r2SCAN shifted to the HSE06 gap predicts that monoclinic Ga2SeS2 [Cc] has a calculated excess of the optical onset over the energy gap of 0.14 eV, a threshold energy for direct absorption of 10 per micrometer of 3.74 eV, a direct absorption coefficient at 589 nm of 0.00 per μm and an ideal solar cell efficiency for a 0.5 μm thick absorber with direct absorption only of 6.3 %.
PET-MAD-S 1.6 (machine-learned potential) predicts that LiSrZnF6 [P312] has a cell volume per atom of 13.4 Å3/atom.
MACE-MPA-0+D3(BJ) (machine-learned potential) gives rhombohedral AuK4RbAs2 [R-3m] a lowest Γ-point phonon frequency excluding acoustic modes (imaginary reported as negative) of 42.20 cm⁻¹.
r2SCAN meta-GGA gives orthorhombic Ac2SrH8 [Immm] a conduction-band effective mass of 0.87 mₑ.
EAM (force field) gives TiTaCu [P4/nmm] a Hill shear modulus of 39.94 GPa, an E_Hill of 106.5 GPa, an elastic stiffness constant C11 of 119.7 GPa, an elastic stiffness constant C12 of 93.78 GPa, an elastic stiffness constant C13 of 97.37 GPa and an elastic stiffness constant C33 of 152.6 GPa.
r2SCAN + SOC predicts that holes in Mg2AuGaSe4 [I-42m] (remark: The undoped crystal's own electrons and holes change the coefficient by 10 μV/K or more up to 10¹⁸ per cm³ at 900 K, and the second set's often at heavier doping and lower temperature too. Those values hang on the gap, and on giving electrons and holes the same relaxation time. r2SCAN usually makes a gap too narrow. HSE06 gives these bands a gap of 1.85 eV) has a thermoelectric power (TEP) at 900 K with doping of 1e+18 per cubic centimetre of 811 uV/K, a thermoelectric power (TEP) at 900 K with doping of 1e+19 per cubic centimetre of 643 uV/K, a thermoelectric power (TEP) at 900 K with doping of 1e+20 per cubic centimetre of 445 uV/K and a thermoelectric power (TEP) at 900 K with doping of 1e+21 per cubic centimetre of 248 uV/K.
HSE06 hybrid DFT predicts that orthorhombic Sc4As3S [Cmmm] (remark: without LO-TO splitting) has a highest phonon wavenumber at q = 0 (without LO–TO splitting) of 294 cm⁻¹.
DFT-LDA predicts that Pd3CuGa2 [P4/mmm] (remark: doubtful) has a mean density of states in a window of roughly ±0.2 eV centred on EF of 0.420 states/eV per atom.
r2SCAN meta-GGA gives cubic Co6Zr12Sb [Im-3] a mean combined spin moment of each Zr atom and the polarization it induces of 0.13 μB.
LAK predicts that A15 Nb3Pb [Pm-3n] has a cell volume per atom of 20.1 Å3/atom. Experimentally, it has a volume of 18.96 Å³/atom (diffraction).
r2SCAN+rVV10 predicts that orthorhombic PdFr2As2 [Cmcm] has a principal component of the electric field gradient at the arsenic site of 14.0 ×10²¹ V/m², an As quadrupolar asymmetry parameter ηQ of 0.06, an As quadrupolar coupling magnitude of 106 MHz and a max. NQR freq. (As) of 52.8 MHz.
r2SCAN+U+rVV10 predicts that trigonal NiLiCs2Cl6 [P-3m1] has a net spin moment of 0.10 μ_B/atom.